Computed values

With r2SCAN+rVV10, we obtain for KTlBr₂ in P4/mmm, no. 123 a gap slope with pressure of -187 meV/GPa, a computed gap slope with log volume of 3.72 eV, a computed least direct gap slope with log volume of 3.72 eV and a hydrostatic bulk modulus of 19.9 GPa.
With r2SCAN+rVV10 and r2SCAN, we obtain for TlNdSe2 in R-3m an electron Frohlich coupling of 2.17, an electron polaron binding of 44 meV, an electron polaron mass of 1.2 m_e, a hole Frohlich coupling of 1.19, a hole polaron binding of 24 meV and a hole polaron mass of 0.33 m_e.
Calculations on a film of tin(100) [I4₁/amd] on molybdenum ditelluride (001) [P2₁/m] with r2SCAN+rVV10 yield a work of separation of 0.445 J/m², a shortest distance across of 3.22 Å and a contact potential of -0.744 eV.
Calculations on MnCo₅Al₆(100) surface in Cmmm, no. 65 with PET-MAD yield an adsorption energy of whole NH3 by a learned potential, which relaxed the structures of -1.25 eV.
Calculations on Ca₄Bi₂O(001) [I4/mmm] on zinc oxide (101̄0) [P6₃mc] with r2SCAN+rVV10 with HSE06 band edges yield a valence offset (film less substrate) of 3.09 eV and a conduction offset (film less substrate) of 1.50 eV.
Calculations on Zr₃GaCN in P3̄m1, no. 164 with DFT-r2SCAN (remark: metallic, and in good metals electrons carry most of the heat) yield a bulk over shear modulus of 1.52, a longitudinal sound speed of 6.81 km/s, a transverse sound speed of 4.03 km/s, a mean sound speed of 4.46 km/s, a Debye temperature of 536 K and a minimum lattice thermal conductivity of 1.3 W/(m K).
Calculations on Sc₃Al₂GaN₆ in P3m1, no. 156 with DFT-PBEsol (remark: doubtful: two programs disagree under PBEsol) yield a lattice thermal conductivity along the c axis at 300 K of 20.73 W/(m K).
With DFT-r2SCAN, we obtain for Sr₂Mn₃Sb₂O₂(118) surface in I4/mmm, no. 139 (terminated by a half layer of Mn over SrSb) a work function of 3.04 eV.
With EV93, we obtain for Mn3Ge in I4/mmm (-0.5% biaxial strain in the (100) plane) (remark: not the ground state) a magnetic moment of 1.24 μB per atom. Measurements on unstrained Mn3Ge (D0_22, I4/mmm) find a saturation moment per atom of 0.23 μB (298 K, composition Mn3.4Ge).
With DFT-r2SCAN, we obtain for K migration by the interstitial mechanism in HfZrO4 (ordered ferroelectric, charge +1) (remark: this method missed its lab check) a migration barrier (along [0 0 1]) of 1.60 eV.
With r2SCAN+U, we obtain for LuPu₂O₄ in Fd3̄m, no. 227 a states at the Fermi level per eV per atom of its element (Lu 5d) of 0.004, a states at the Fermi level per eV per atom of its element (Lu 4f) of 0.00, a states at the Fermi level per eV per atom of its element (Pu 6d) of 0.021, a states at the Fermi level per eV per atom of its element (Pu 5f) of 0.16 and a states at the Fermi level per eV per atom of its element (O 2p) of 0.001.
With DFT-HSE06, we obtain for TbFCl₂ in C2/c, no. 15 a volume of 21.2 Å³ per atom.
Calculations on ordered Ga₀.₅Al₀.₅N in P4/nmm, no. 129 (at 2.5 GPa) with SG4 yield a volume of 8.7 Å³ per atom.
With r2SCAN with HSE06's shift, we obtain for amorphous boron silicon oxynitride (Si/(B+Si) = 0.49, N/(N+O) = 0.33) (remark: a learned potential made the glass) a computed Tauc gap of 5.239 eV and a refractive index at 633 nm of 1.621.
Calculations on Pc Ag2ZnSiS4(010) on I4/mmm SnF4(001) with r2SCAN+rVV10 yield a work of separation of 0.219 J/m², a shortest distance across of 2.93 Å and an interface dipole of -0.987 eV.
Calculations on ordered In₀.₇₅Al₀.₂₅N(210) surface in Pmn2₁, no. 31 with the study of adsorption in HSE06 (starting from r2SCAN's structures) yield an adsorption energy of O by HSE06 of 1.73 eV, an adsorption energy of S by HSE06 of -0.56 eV and an adsorption energy of O less that of S by HSE06 of 2.29 eV.
Calculations on KLi₂NbSe₄ in I4̄2m, no. 121 with r2SCAN+SOC yield a r2SCAN gap with the coupling of 1.78 eV.
With HSE06+D3, we obtain for ordered In₀.₅Ga₀.₅Se₀.₅Te₀.₅ in P3m1, no. 156 (-1.5% biaxial strain in the (0001) plane) (remark: without LO-TO splitting) a highest zone-center phonon of 264 cm⁻¹.
With DFT-PBEsol, we obtain for CoNi₅Al₂ in I4/mmm, no. 139 a density of states within about 0.4 eV of the Fermi level of 1.029 states/eV per atom, a spin polarisation near the Fermi level of -43.75 %, a shear modulus (Hill average) of 91.49 GPa, a Young's modulus (Hill average) of 238.7 GPa, a highest zone-centre vibration of the computed cell of 365.6 cm⁻¹ and a largest spin moment on one atom of 1.166 μB.
Calculations on Co₂B in I4/mcm, no. 140 (+0.8% biaxial strain in the (001) plane) with DFT-PBEsol yield a density of states within about 0.2 eV of the Fermi level of 1.111 states/eV per atom, a spin polarisation near the Fermi level of -50.37 %, a largest spin moment on one atom of 0.950 μB, an energy relative to the unstrained cell of 1.748 meV/atom and a mean in-plane stress, positive in tension of 3.780 GPa. As measured, unstrained Co2B (tetragonal CuAl2-type, I4/mcm) has an ordered moment of 0.8 μB (for Co).
With RPBE, we obtain for the (0001) surface of CoRu3 in P63/mmc an adsorption energy of whole H2O in RPBE of -0.17 eV.
With DFT-r2SCAN, we obtain for K₂UZrS₄ in P2/m, no. 10 a formation energy of -1.76 eV per atom.
Calculations on valence-band holes in Na₂PdP₂O₇ in C2/c, no. 15 with r2SCAN+SOC (remark: The holes are so heavy that they may hop rather than move in bands, which the calculation assumes) yield a Seebeck coefficient at 600 K (doping 1e+18 per cm³) of 801 μV/K, a Seebeck coefficient at 600 K (doping 1e+19 per cm³) of 602 μV/K, a Seebeck coefficient at 600 K (doping 1e+20 per cm³) of 404 μV/K and a Seebeck coefficient at 600 K (doping 1e+21 per cm³) of 201 μV/K.
Calculations on BaLa₄Cu₅O₁₂ in P4/m, no. 83 with DFT-r2SCAN yield a hole mass (in the ab plane) of 6.5 m_e and a hole mass (along c) of 0.41 m_e.
Calculations on AlW(BO₃)₂ in R3̄, no. 148 with r2SCAN+U yield a magnetic moment of 0.00 μB per atom.
Calculations on BiSc6Se5 in C2/m with DFT-r2SCAN yield an elastic constant (C46) of 25.6 GPa.
Calculations on Ba₄PtTi₃O₁₂ in P3m1, no. 156 with DFT-r2SCAN yield a distance to the next valence band of 0.01 eV.
With DFT-r2SCAN, we obtain for Ti4VB6 in Cmmm (remark: metallic, and in good metals electrons carry most of the heat) a bulk over shear modulus of 1.10, a longitudinal sound speed of 10.4 km/s, a transverse sound speed of 6.65 km/s, a mean sound speed of 7.31 km/s, a Debye temperature of 1018 K and a minimum lattice thermal conductivity of 2.9 W/(m K).
With DFT-r2SCAN, we obtain for Sc₆InBi in P4/mmm, no. 123 a quadrupole coupling size (Bi) of 14.7 MHz and a highest NQR line (Bi) of 2.44 MHz.
With r2SCAN+rVV10, we obtain for MnTe₂ in P3̄m1, no. 164 a magnetisation of 0.46 T and a spin polarisation at Fermi level of 68 %.
With r2SCAN+U, we obtain for LiCeSnBr₆ in P3̄1c, no. 163 an electron density of states mass of 18 m_e, an effective density of conduction states at 300 K of 2e+21 per cm³, a distance to the next conduction band of its spin of 0.00 eV, a distance to the conduction bottom of the other spin of 0.75 eV, a hole density of states mass of 25 m_e and an effective density of valence states at 300 K of 3.1e+21 per cm³.
With DFT-r2SCAN, we obtain for Ca₂InSi in P2₁/m, no. 11 a shear modulus of 30.5 GPa, a Young's modulus of 74.3 GPa, a Poisson ratio of 0.22, a density of 3.36 g/cm³, a hydrostatic bulk modulus of 43.8 GPa and a universal anisotropy index of 0.42.